Simulation summary

| Compound | Space group | Case | Method | Result | experiment |
|---|---|---|---|---|---|
| MoRh | P4/mmm | - | PBEsol | lowest optical phonon frequency at Γ (imaginary shown as negative) 154.0 1/cm; mean coefficient of linear thermal expansion at T = 300 K 7.121 ppm/K; basal-plane linear expansion coefficient α_⊥ at 300 K 6.213 ppm/K; α_c at 300 K 8.936 ppm/K; heat-capacity-weighted average of the mode Grüneisen parameters at 300 K 2.293; heat capacity at 300 K under constant pressure 48.50 J/(mol K) | - |
| HfPtCuIn | F4̄3m | - | r2SCAN | lowest optical phonon frequency at Γ (imaginary shown as negative) 91.66 1/cm; mean coefficient of linear thermal expansion at T = 300 K 12.23 ppm/K; heat-capacity-weighted average of the mode Grüneisen parameters at 300 K 2.510; heat capacity at 300 K under constant pressure 100.72 J/(mol K); entropy at 298.15 K 173.72 J/(mol K) | - |
| PdCuSc2 | Fm-3m | - | r2SCAN | lowest optical phonon frequency at Γ (imaginary shown as negative) 77.60 1/cm; mean coefficient of linear thermal expansion at T = 300 K 13.66 ppm/K; heat-capacity-weighted average of the mode Grüneisen parameters at 300 K 1.901; heat capacity at 300 K under constant pressure 99.52 J/(mol K); entropy at 298.15 K 154.76 J/(mol K) | - |
| niobium monosulfide (NbS) | P6̄m2 | - | r2SCAN | lowest optical phonon frequency at Γ (imaginary shown as negative) 352.5 1/cm; mean coefficient of linear thermal expansion at T = 300 K 7.868 ppm/K; basal-plane linear expansion coefficient α_⊥ at 300 K 6.241 ppm/K; α_c at 300 K 11.12 ppm/K; heat-capacity-weighted average of the mode Grüneisen parameters at 300 K 1.857; heat capacity at 300 K under constant pressure 45.28 J/(mol K) | - |
| hexagonal close-packed iridium (Ir) | - | - | r2SCAN | lowest optical phonon frequency at Γ (imaginary shown as negative) 123.7 1/cm; mean coefficient of linear thermal expansion at T = 300 K 6.952 ppm/K; basal-plane linear expansion coefficient α_⊥ at 300 K 6.897 ppm/K; α_c at 300 K 7.061 ppm/K; heat-capacity-weighted average of the mode Grüneisen parameters at 300 K 2.725; heat capacity at 300 K under constant pressure 25.27 J/(mol K) | Ir (Fm-3m): linear thermal expansion coefficient = 6.8 10⁻⁶/K (approximate design value), linear thermal expansion coefficient = 6.58 10⁻⁶/K (273 to 373 K, soft), Grüneisen parameter = 2.39; Ir (fcc, Fm-3m): linear thermal expansion coefficient = 6.5 10⁻⁶/K (293 to 373 K), heat capacity = 25 J/(mol K) (298 K) |
| calcium sulphate (CaSO4) | I4₁/amd | - | r2SCAN | lowest optical phonon frequency at Γ (imaginary shown as negative) 87.71 1/cm; mean coefficient of linear thermal expansion at T = 300 K 9.652 ppm/K; basal-plane linear expansion coefficient α_⊥ at 300 K 9.792 ppm/K; α_c at 300 K 9.373 ppm/K; heat-capacity-weighted average of the mode Grüneisen parameters at 300 K 1.057; heat capacity at 300 K under constant pressure 98.82 J/(mol K) | CaSO4 (Cmcm): linear thermal expansion coefficient = 16 10⁻⁶/K (293 to 873 K), linear thermal expansion coefficient = 12.3 10⁻⁶/K (295 K, high-temperature X-ray powder diffraction); CaSO4 (α): heat capacity = 100.2 J/(mol K) (298 K) |
| CaSi2 | P4332 | - | PBEsol | lowest optical phonon frequency at Γ (imaginary shown as negative) 60.81 1/cm; mean coefficient of linear thermal expansion at T = 300 K 11.27 ppm/K; heat-capacity-weighted average of the mode Grüneisen parameters at 300 K 1.277; heat capacity at 300 K under constant pressure 67.47 J/(mol K); entropy at 298.15 K 86.64 J/(mol K) | - |
| HfSeH₂ | R3m | - | r2SCAN | lowest optical phonon frequency at Γ (imaginary shown as negative) 169.4 1/cm; mean coefficient of linear thermal expansion at T = 300 K 7.576 ppm/K; basal-plane linear expansion coefficient α_⊥ at 300 K 7.764 ppm/K; α_c at 300 K 7.200 ppm/K; heat-capacity-weighted average of the mode Grüneisen parameters at 300 K 1.322; heat capacity at 300 K under constant pressure 57.56 J/(mol K) | - |
| TiTaAl2 | Cmmm | - | PBEsol | lowest optical phonon frequency at Γ (imaginary shown as negative) 124.9 1/cm; mean coefficient of linear thermal expansion at T = 300 K 7.921 ppm/K; heat-capacity-weighted average of the mode Grüneisen parameters at 300 K 1.450; heat capacity at 300 K under constant pressure 92.32 J/(mol K); entropy at 298.15 K 107.40 J/(mol K) | - |
| Ca₂AuSb | Fm3̄m | - | PBEsol | lowest optical phonon frequency at Γ (imaginary shown as negative) 39.12 1/cm; mean coefficient of linear thermal expansion at T = 300 K 20.73 ppm/K; heat-capacity-weighted average of the mode Grüneisen parameters at 300 K 1.961; heat capacity at 300 K under constant pressure 100.40 J/(mol K); entropy at 298.15 K 184.64 J/(mol K) | - |
| KAuS | Cmcm | - | r2SCAN | lowest optical phonon frequency at Γ (imaginary shown as negative) 44.17 1/cm; mean coefficient of linear thermal expansion at T = 300 K 30.71 ppm/K; heat-capacity-weighted average of the mode Grüneisen parameters at 300 K 1.143; heat capacity at 300 K under constant pressure 72.99 J/(mol K); entropy at 298.15 K 129.15 J/(mol K) | - |
| gallium(III) arsenide (GaAs) | P6₃/mmc | - | PET-OMAD-S (machine-learned potential) | lowest optical phonon frequency at Γ (imaginary shown as negative) 87.93 1/cm; mean coefficient of linear thermal expansion at T = 300 K 11.70 ppm/K; basal-plane linear expansion coefficient α_⊥ at 300 K 2.615 ppm/K; α_c at 300 K 29.88 ppm/K; heat-capacity-weighted average of the mode Grüneisen parameters at 300 K 1.238; heat capacity at 300 K under constant pressure 49.16 J/(mol K) | GaAs (F-43m): linear thermal expansion coefficient = 5.7 10⁻⁶/K (293 to 473 K), linear thermal expansion coefficient = 6 10⁻⁶/K (approximate), linear thermal expansion coefficient = 5.8 10⁻⁶/K (300 K), Grüneisen parameter = 0.72 (298 K); GaAs (zincblende, F-43m): heat capacity = 50.6 J/(mol K) (300 K) |
| magnesium selenide (MgSe) | Pmmn | - | PBEsol | lowest optical phonon frequency at Γ (imaginary shown as negative) 34.78 1/cm; mean coefficient of linear thermal expansion at T = 300 K 1.689 ppm/K; heat-capacity-weighted average of the mode Grüneisen parameters at 300 K 0.114; heat capacity at 300 K under constant pressure 46.04 J/(mol K); entropy at 298.15 K 68.76 J/(mol K) | MgSe (phase not stated): standard entropy = 62.8 J/(mol K) (298 K); MgSe (rock salt, Fm-3m): heat capacity = 47.98 J/(mol K) (298 K) |
| α-boron (B) | - | at a pressure of 7.5 GPa | PBEsol | lowest optical phonon frequency at Γ (imaginary shown as negative) 488.6 1/cm; mean coefficient of linear thermal expansion at T = 300 K 2.867 ppm/K; basal-plane linear expansion coefficient α_⊥ at 300 K 3.053 ppm/K; α_c at 300 K 2.494 ppm/K; heat-capacity-weighted average of the mode Grüneisen parameters at 300 K 0.843; heat capacity at 300 K under constant pressure 10.52 J/(mol K) | B (phase not stated) at ambient pressure: linear thermal expansion coefficient = 4.8 10⁻⁶/K (polycrystal, 298 to 573 K); B (rhombohedral, R-3m) at ambient pressure: heat capacity = 11.09 J/(mol K) (293 K); B (β, R-3m) at ambient pressure: linear thermal expansion coefficient = 5 10⁻⁶/K (273 to 373 K), Grüneisen parameter = 1 (high-temperature limit, thermal expansion data) |
| Ga₂AlPAs₂ | Imm2 | - | PET-OMAD-S (machine-learned potential) | lowest optical phonon frequency at Γ (imaginary shown as negative) 67.59 1/cm; mean coefficient of linear thermal expansion at T = 300 K 4.420 ppm/K; heat-capacity-weighted average of the mode Grüneisen parameters at 300 K 0.544; heat capacity at 300 K under constant pressure 135.30 J/(mol K); entropy at 298.15 K 181.02 J/(mol K) | - |
| HfGeSe | P4/nmm | - | PET-OMAD-S (machine-learned potential) | lowest optical phonon frequency at Γ (imaginary shown as negative) 86.35 1/cm; mean coefficient of linear thermal expansion at T = 300 K 10.12 ppm/K; basal-plane linear expansion coefficient α_⊥ at 300 K 10.65 ppm/K; α_c at 300 K 9.049 ppm/K; heat-capacity-weighted average of the mode Grüneisen parameters at 300 K 1.604; heat capacity at 300 K under constant pressure 72.30 J/(mol K) | - |
| Al₃Ga₃P₄As₂ | P3m1 | - | PBEsol | lowest optical phonon frequency at Γ (imaginary shown as negative) 45.26 1/cm; average high-frequency dielectric constant 10.07; mean coefficient of linear thermal expansion at T = 300 K 3.130 ppm/K; heat-capacity-weighted average of the mode Grüneisen parameters at 300 K 0.441; heat capacity at 300 K under constant pressure 261.0 J/(mol K); entropy at 298.15 K 328.2 J/(mol K) | - |
| Be2Cd2SeTe3 | Fmm2 | - | r2SCAN | lowest optical phonon frequency at Γ (imaginary shown as negative) 63.48 1/cm; mean coefficient of linear thermal expansion at T = 300 K 7.932 ppm/K; heat-capacity-weighted average of the mode Grüneisen parameters at 300 K 0.878; heat capacity at 300 K under constant pressure 183.92 J/(mol K); entropy at 298.15 K 288.32 J/(mol K) | - |
| Mo₂RhNi | Pmmm | - | PBEsol | lowest optical phonon frequency at Γ (imaginary shown as negative) 131.1 1/cm; mean coefficient of linear thermal expansion at T = 300 K 7.527 ppm/K; heat-capacity-weighted average of the mode Grüneisen parameters at 300 K 2.146; heat capacity at 300 K under constant pressure 97.16 J/(mol K); entropy at 298.15 K 123.52 J/(mol K) | - |
| In₃GaPAs₃ | R3m | - | PET-OMAD-S (machine-learned potential) | lowest optical phonon frequency at Γ (imaginary shown as negative) 35.62 1/cm; mean coefficient of linear thermal expansion at T = 300 K 5.996 ppm/K; heat-capacity-weighted average of the mode Grüneisen parameters at 300 K 0.703; heat capacity at 300 K under constant pressure 188.56 J/(mol K); entropy at 298.15 K 291.44 J/(mol K) | - |
| MgAu₂Al | P4/mmm | - | PET-OMAD-S (machine-learned potential) | lowest optical phonon frequency at Γ (imaginary shown as negative) 43.68 1/cm; mean coefficient of linear thermal expansion at T = 300 K 22.80 ppm/K; heat-capacity-weighted average of the mode Grüneisen parameters at 300 K 2.996; heat capacity at 300 K under constant pressure 100.56 J/(mol K); entropy at 298.15 K 169.80 J/(mol K) | - |
| dhcp palladium (Pd) | P6₃/mmc | - | PET-OMAD-S (machine-learned potential) | lowest optical phonon frequency at Γ (imaginary shown as negative) 51.84 1/cm; mean coefficient of linear thermal expansion at T = 300 K 11.52 ppm/K; heat-capacity-weighted average of the mode Grüneisen parameters at 300 K 2.521; heat capacity at 300 K under constant pressure 24.49 J/(mol K); entropy at 298.15 K 36.01 J/(mol K) | Pd (Fm-3m): linear thermal expansion coefficient = 11.7 10⁻⁶/K (99.5% pure), Grüneisen parameter = 2.23 (derived from expansion, compressibility and heat capacity), heat capacity = 26.3 J/(mol K) (273 to 373 K, mean over range), standard entropy = 8.9 cal/(mol K) (298 K) |
| W₂MoSi₆ | C222 | - | r2SCAN | lowest optical phonon frequency at Γ (imaginary shown as negative) 162.0 1/cm; mean coefficient of linear thermal expansion at T = 300 K 6.843 ppm/K; heat-capacity-weighted average of the mode Grüneisen parameters at 300 K 1.807; heat capacity at 300 K under constant pressure 192.87 J/(mol K); entropy at 298.15 K 189.45 J/(mol K) | - |
| Lu₃Al | Pm3̄m | - | r2SCAN | lowest optical phonon frequency at Γ (imaginary shown as negative) 80.24 1/cm; mean coefficient of linear thermal expansion at T = 300 K 12.70 ppm/K; heat-capacity-weighted average of the mode Grüneisen parameters at 300 K 1.337; heat capacity at 300 K under constant pressure 100.76 J/(mol K); entropy at 298.15 K 176.72 J/(mol K) | - |
| MgCdSn2P4 | I-4 | - | r2SCAN | lowest optical phonon frequency at Γ (imaginary shown as negative) 72.79 1/cm; mean coefficient of linear thermal expansion at T = 300 K 4.626 ppm/K; heat-capacity-weighted average of the mode Grüneisen parameters at 300 K 0.606; heat capacity at 300 K under constant pressure 179.36 J/(mol K); entropy at 298.15 K 239.92 J/(mol K) | - |
| monoclinic aluminium niobate (AlNbO4) | - | - | r2SCAN | lowest optical phonon frequency at Γ (imaginary shown as negative) 125.5 1/cm; mean coefficient of linear thermal expansion at T = 300 K 3.135 ppm/K; heat-capacity-weighted average of the mode Grüneisen parameters at 300 K 0.744; heat capacity at 300 K under constant pressure 104.40 J/(mol K); entropy at 298.15 K 87.78 J/(mol K) | heat capacity = 98.88 J/(mol K) (polycrystal, 273 K, DSC) |
| B₂PN | R3m | - | PBEsol | lowest optical phonon frequency at Γ (imaginary shown as negative) 289.6 1/cm; mean coefficient of linear thermal expansion at T = 300 K 4.594 ppm/K; basal-plane linear expansion coefficient α_⊥ at 300 K 6.218 ppm/K; α_c at 300 K 1.346 ppm/K; heat-capacity-weighted average of the mode Grüneisen parameters at 300 K 1.219; heat capacity at 300 K under constant pressure 52.68 J/(mol K) | - |
| HfPtSi | Pnma | - | r2SCAN | lowest optical phonon frequency at Γ (imaginary shown as negative) 74.06 1/cm; mean coefficient of linear thermal expansion at T = 300 K 7.806 ppm/K; heat-capacity-weighted average of the mode Grüneisen parameters at 300 K 2.066; heat capacity at 300 K under constant pressure 69.06 J/(mol K); entropy at 298.15 K 94.68 J/(mol K) | - |
| K2NiF4-type C2S (Ca2SiO4) | - | - | PBEsol | lowest optical phonon frequency at Γ (imaginary shown as negative) 193.2 1/cm; mean coefficient of linear thermal expansion at T = 300 K 9.939 ppm/K; heat-capacity-weighted average of the mode Grüneisen parameters at 300 K 1.709; heat capacity at 300 K under constant pressure 130.83 J/(mol K); entropy at 298.15 K 115.08 J/(mol K) | Ca2SiO4 (phase not stated): heat capacity = 128.8 J/(mol K) (single crystal, 298 K), standard entropy = 120.6 J/(mol K) (298 K); Ca2SiO4 (β, P21/c): linear thermal expansion coefficient = 14.4 10⁻⁶/K (mean) |
| ordered GaAs₀.₈Sb₀.₂ | I4̄m2 | - | PET-OMAD-S (machine-learned potential) | lowest optical phonon frequency at Γ (imaginary shown as negative) 51.79 1/cm; mean coefficient of linear thermal expansion at T = 300 K 6.121 ppm/K; heat-capacity-weighted average of the mode Grüneisen parameters at 300 K 0.664; heat capacity at 300 K under constant pressure 47.08 J/(mol K); entropy at 298.15 K 71.06 J/(mol K) | - |
| 4H-silicon carbide (SiC) | P6₃mc | at a pressure of 7.5 GPa | r2SCAN | lowest optical phonon frequency at Γ (imaginary shown as negative) 200.6 1/cm; mean coefficient of linear thermal expansion at T = 300 K 1.891 ppm/K; basal-plane linear expansion coefficient α_⊥ at 300 K 1.853 ppm/K; α_c at 300 K 1.967 ppm/K; heat-capacity-weighted average of the mode Grüneisen parameters at 300 K 0.679; heat capacity at 300 K under constant pressure 25.82 J/(mol K) | SiC (4H, P63mc) at ambient pressure: linear thermal expansion coefficient = 4 10⁻⁶/K, linear thermal expansion coefficient = 4.2 10⁻⁶/K (in the basal plane), linear thermal expansion coefficient = 4.68 10⁻⁶/K (along c), heat capacity = 28 J/(mol K); SiC (phase not stated) at ambient pressure: Grüneisen parameter = 0.76 (high-temperature value, thermal expansion) |
| beryllia (BeO) | P4₂/mnm | - | r2SCAN | lowest optical phonon frequency at Γ (imaginary shown as negative) 186.8 1/cm; basal-plane linear expansion coefficient α_⊥ at 300 K 5.096 ppm/K; α_c at 300 K 3.359 ppm/K; heat capacity at 300 K under constant pressure 26.16 J/(mol K); entropy at 298.15 K 14.470 J/(mol K) | BeO (P63mc): linear thermal expansion coefficient = 7.8 10⁻⁶/K (in the basal plane, 301 to 747 K), linear thermal expansion coefficient = 6.3 10⁻⁶/K (along c, 301 to 525 K), heat capacity = 25.52 J/(mol K) (298 K); BeO (α, P63mc): standard entropy = 3.29 cal/(mol K) (298 K) |